{"formula": "C₇H₇MnN₇O", "sg": "Cc, No. 9", "xc": "r2SCAN+rVV10", "net spin moment [μB/atom]": 0.00}
{"formula": "Ag3 Co3 Ni1 Ru1", "sg": "P1, No. 1", "case": "P1 ordered phase, 53% dissimilar pairs", "xc": "r2SCAN", "net spin moment [μB/atom]": 1.04}
{"formula": "O20 Rh1 Ru4 Sr10", "sg": "I4/m, No. 87", "xc": "r2SCAN", "net spin moment [μB/atom]": 0.26}
{"formula": "As3 Ga1 Sn1 Zn1", "sg": "C222₁, No. 20", "xc": "r2SCAN+rVV10", "net spin moment [μB/atom]": 0.00}
{"formula": "Hf1 Mg2 N2", "sg": "P6₃mc, No. 186", "xc": "r2SCAN+rVV10", "net spin moment [μB/atom]": 0.00}
{"formula": "TiCo2Si", "sg": "Fm-3m", "xc": "HSE12", "remark": "doubtful", "net spin moment [μB/atom]": 0.50, "experimental value": "saturation moment per atom = 0.49 μB (L2_1 Heusler, 5 K, SQUID magnetometry)"}
{"formula": "maricite NaMnPO₄", "sg": "Pnma, No. 62", "xc": "r2SCAN+U", "net spin moment [μB/atom]": 0.00}
{"formula": "Ba1 P4 Re10 Ta36", "sg": "P4/mmm, No. 123", "xc": "r2SCAN+rVV10", "net spin moment [μB/atom]": 0.00}
{"formula": "B1 N1 U1", "sg": "Cmcm, No. 63", "xc": "r2SCAN", "net spin moment [μB/atom]": 0.00}
{"formula": "Br6 Cu2 Mn1 Tl2", "sg": "C2/m, No. 12", "xc": "r2SCAN+U+rVV10", "net spin moment [μB/atom]": 0.00}
{"formula": "CmSe₂", "sg": "P4/nmm, No. 129", "xc": "HSE06", "net spin moment [μB/atom]": 2.33}
{"formula": "1T-Sc₂CCl₂", "xc": "r2SCAN", "net spin moment [μB/atom]": 0.00}
{"formula": "CsMnSb", "sg": "P4/nmm", "xc": "DD-r2SCANH", "net spin moment [μB/atom]": 0.00}
{"formula": "In1 Mn1 Ni6", "sg": "P4/mmm, No. 123", "case": "in the unit cell of MnPd₆In", "xc": "PBEsol", "net spin moment [μB/atom]": 0.76}
{"formula": "Cl3 Hg1 V1", "sg": "P1̄, No. 2", "xc": "r2SCAN+U+rVV10", "net spin moment [μB/atom]": 0.46}
{"formula": "Np1 O6 Y2", "sg": "P4₂/mnm, No. 136", "xc": "r2SCAN", "net spin moment [μB/atom]": 0.11}